{"compound": "ScNi", "space_group": "Pm-3m", "method": "DFT (PBEsol)", "volume [Å³/atom]": 15.2, "lab value": "volume = 15.94 Å³/atom (diffraction)"}